DFT results

Within r2SCAN meta-GGA, orthorhombic V2C (space group Pnma) is found to have a hull distance of 0.0 meV atom⁻¹, a cohesive energy per atom of 6.22 eV atom⁻¹, a DOS(E_F) of 0.27 per eV per atom, an unrenormalized Sommerfeld coefficient γ_0 of 1.89 mJ/(mol K²) and a theoretical density of 5.85 g/cc. Experiment gives V2C (hexagonal, P63/mmc) a density of 5.75 g/cm³ (theoretical). Experiment gives VC0.5 (alloy, orthorhombic, Pbcn) a Sommerfeld coefficient of 2.27 mJ/(mol K²). Within r2SCAN meta-GGA, monoclinic MnSiB (space group P21/m) is found to have a hull distance of 93 meV atom⁻¹, a cohesive energy per atom of 4.92 eV atom⁻¹, a DOS(E_F) of 0.10 per eV per atom, an unrenormalized Sommerfeld coefficient γ_0 of 0.69 mJ/(mol K²) and a theoretical density of 5.29 g/cc. rhombohedral Ti6SnN (space group R-3m) was studied in r2SCAN meta-GGA, where its hull distance equals 66 meV atom⁻¹, its cohesive energy per atom equals 5.17 eV atom⁻¹, its DOS(E_F) equals 0.46 per eV per atom, its unrenormalized Sommerfeld coefficient γ_0 equals 8.56 mJ/(mol K²), its theoretical density equals 5.42 g/cc and its formation energy with SOC equals -0.653 eV atom⁻¹. Within r2SCAN meta-GGA, orthorhombic PrPdGa (space group Pnma) is found to have a hull distance of 0.0 meV atom⁻¹, a DOS(E_F) of 0.58 per eV per atom, an unrenormalized Sommerfeld coefficient γ_0 of 4.08 mJ/(mol K²) and a theoretical density of 8.27 g/cc. Within r2SCAN meta-GGA, rock-salt HfC (space group Fm-3m) is found to have a hull distance of 0.0 meV atom⁻¹, a cohesive energy per atom of 8.07 eV atom⁻¹, a DOS(E_F) of 0.12 per eV per atom, an unrenormalized Sommerfeld coefficient γ_0 of 0.54 mJ/(mol K²), a theoretical density of 12.66 g/cc and a formation energy with SOC of -1.087 eV atom⁻¹. Experiment gives it a cohesive energy of 7.985 eV per atom (NaCl-type), a Sommerfeld coefficient of 0.75 mJ/(mol K²) (nearly stoichiometric, composition closest to 1:1), a density of 12.7 g/cm³ (cubic) and a formation enthalpy of -208 kJ/mol (298 K). trigonal ZrW3Fe8 (space group P3m1) was studied in r2SCAN meta-GGA, where its hull distance equals 149 meV atom⁻¹, its cohesive energy per atom equals 5.48 eV atom⁻¹, its DOS(E_F) equals 0.88 per eV per atom, its unrenormalized Sommerfeld coefficient γ_0 equals 24.7 mJ/(mol K²), its theoretical density equals 11.26 g/cc and its formation energy with SOC equals 0.097 eV atom⁻¹. Within r2SCAN meta-GGA, Sc4SbSe2 (space group Cmcm) is found to have a hull distance of 65 meV atom⁻¹, a cohesive energy per atom of 4.76 eV atom⁻¹, a DOS(E_F) of 0.61 per eV per atom, an unrenormalized Sommerfeld coefficient γ_0 of 10.08 mJ/(mol K²), a theoretical density of 4.90 g/cc and a formation energy with SOC of -1.369 eV atom⁻¹. Within r2SCAN meta-GGA, orthorhombic Sr3LaAl3TaO12 (space group Cmmm) is found to have a hull distance of 41 meV atom⁻¹, a cohesive energy per atom of 6.39 eV atom⁻¹, a DOS(E_F) of 0.27 per eV per atom, an unrenormalized Sommerfeld coefficient γ_0 of 12.8 mJ/(mol K²), a theoretical density of 6.22 g/cc and a formation energy with SOC of -3.288 eV atom⁻¹. cubic VWMoMn (space group F-43m) was studied in r2SCAN meta-GGA, where its hull distance equals 105 meV atom⁻¹, its cohesive energy per atom equals 5.39 eV atom⁻¹, its DOS(E_F) equals 0.63 per eV per atom, its unrenormalized Sommerfeld coefficient γ_0 equals 5.88 mJ/(mol K²), its theoretical density equals 11.15 g/cc and its formation energy with SOC equals -0.008 eV atom⁻¹. tetragonal Ca5ZnIn4 (space group P4/mmm) was studied in r2SCAN meta-GGA, where its hull distance equals 18 meV atom⁻¹, its cohesive energy per atom equals 2.66 eV atom⁻¹, its DOS(E_F) equals 0.47 per eV per atom, its unrenormalized Sommerfeld coefficient γ_0 equals 11.1 mJ/(mol K²) and its theoretical density equals 4.37 g/cc. Within r2SCAN+rVV10, orthorhombic La2MgAlSe5 (space group Cmc21) is found to have a hull distance of 86 meV atom⁻¹, a cohesive energy per atom of 4.83 eV atom⁻¹, a DOS(E_F) of 0.20 per eV per atom, an unrenormalized Sommerfeld coefficient γ_0 of 4.23 mJ/(mol K²) and a theoretical density of 5.44 g/cc. tetragonal Ta2Nb (space group I4/mmm) was studied in r2SCAN meta-GGA, where its hull distance equals 8 meV atom⁻¹, its cohesive energy per atom equals 7.45 eV atom⁻¹, its DOS(E_F) equals 1.30 per eV per atom, its unrenormalized Sommerfeld coefficient γ_0 equals 9.21 mJ/(mol K²), its theoretical density equals 13.96 g/cc and its formation energy with SOC equals -0.002 eV atom⁻¹. 6H-perovskite Ba3FeRu2O9 was studied in r2SCAN+U, where its hull distance equals 0.0 meV atom⁻¹, its DOS(E_F) equals 0.22 per eV per atom, its unrenormalized Sommerfeld coefficient γ_0 equals 7.7 mJ/(mol K²) and its theoretical density equals 6.70 g/cc. Within r2SCAN meta-GGA, rhombohedral Pr2Co14Al3 (space group R-3m) is found to have a hull distance of 123 meV atom⁻¹, a DOS(E_F) of 0.98 per eV per atom, an unrenormalized Sommerfeld coefficient γ_0 of 43.9 mJ/(mol K²), a theoretical density of 7.67 g/cc and a net non-4f magnetic moment of 21.71 μB per formula unit. Within r2SCAN meta-GGA, tetragonal Zr2Ni2Ag (space group P4/mbm) is found to have a hull distance of 7 meV atom⁻¹, a cohesive energy per atom of 5.07 eV atom⁻¹, a DOS(E_F) of 0.69 per eV per atom, an unrenormalized Sommerfeld coefficient γ_0 of 8.15 mJ/(mol K²) and a theoretical density of 8.22 g/cc. Within r2SCAN+rVV10, monoclinic BaYBr4 (space group C2/c) is found to have a hull distance of 54 meV atom⁻¹, a cohesive energy per atom of 4.28 eV atom⁻¹, a DOS(E_F) of 0.07 per eV per atom, an unrenormalized Sommerfeld coefficient γ_0 of 0.96 mJ/(mol K²) and a theoretical density of 4.84 g/cc. Sc2PtSi3 (space group Fmmm) was studied in r2SCAN meta-GGA, where its hull distance equals 21 meV atom⁻¹, its cohesive energy per atom equals 5.54 eV atom⁻¹, its DOS(E_F) equals 0.47 per eV per atom, its unrenormalized Sommerfeld coefficient γ_0 equals 6.60 mJ/(mol K²), its theoretical density equals 5.89 g/cc and its formation energy with SOC equals -0.916 eV atom⁻¹. orthorhombic PdInGa (space group Pnma) was studied in r2SCAN meta-GGA, where its hull distance equals 49 meV atom⁻¹, its cohesive energy per atom equals 3.54 eV atom⁻¹, its DOS(E_F) equals 0.32 per eV per atom, its unrenormalized Sommerfeld coefficient γ_0 equals 2.28 mJ/(mol K²) and its theoretical density equals 9.03 g/cc. Within r2SCAN+rVV10, Au2SnBi (space group Pmmn) is found to have a hull distance of 0.0 meV atom⁻¹, a cohesive energy per atom of 3.48 eV atom⁻¹, a DOS(E_F) of 0.37 per eV per atom, an unrenormalized Sommerfeld coefficient γ_0 of 3.44 mJ/(mol K²), a theoretical density of 12.53 g/cc and a formation energy with SOC of -0.059 eV atom⁻¹. Ni6GaSi (space group P4/mmm) was studied in r2SCAN meta-GGA, where its hull distance equals 0.0 meV atom⁻¹, its cohesive energy per atom equals 4.79 eV atom⁻¹, its DOS(E_F) equals 0.63 per eV per atom, its unrenormalized Sommerfeld coefficient γ_0 equals 12.00 mJ/(mol K²) and its theoretical density equals 8.70 g/cc. Within r2SCAN meta-GGA, tetragonal Mg3Ni4In (space group P4/mmm) is found to have a hull distance of 46 meV atom⁻¹, a cohesive energy per atom of 3.40 eV atom⁻¹, a DOS(E_F) of 0.49 per eV per atom, an unrenormalized Sommerfeld coefficient γ_0 of 9.28 mJ/(mol K²) and a theoretical density of 6.24 g/cc. Within r2SCAN+rVV10, hexagonal TaMoSe4 (space group P-6m2) is found to have a hull distance of 18 meV atom⁻¹, a cohesive energy per atom of 5.02 eV atom⁻¹, a DOS(E_F) of 0.25 per eV per atom, an unrenormalized Sommerfeld coefficient γ_0 of 3.48 mJ/(mol K²), a theoretical density of 7.63 g/cc and a formation energy with SOC of -0.831 eV atom⁻¹. monoclinic Zr2TiNiPd3As4 (space group Pm) was studied in r2SCAN meta-GGA, where its hull distance equals 50 meV atom⁻¹, its cohesive energy per atom equals 4.87 eV atom⁻¹, its DOS(E_F) equals 0.14 per eV per atom, its unrenormalized Sommerfeld coefficient γ_0 equals 3.6 mJ/(mol K²) and its theoretical density equals 7.91 g/cc. Within r2SCAN meta-GGA, Ca2ZnN (space group Cmcm) is found to have a hull distance of 62 meV atom⁻¹, a cohesive energy per atom of 3.27 eV atom⁻¹, a DOS(E_F) of 0.35 per eV per atom, an unrenormalized Sommerfeld coefficient γ_0 of 3.28 mJ/(mol K²) and a theoretical density of 3.25 g/cc.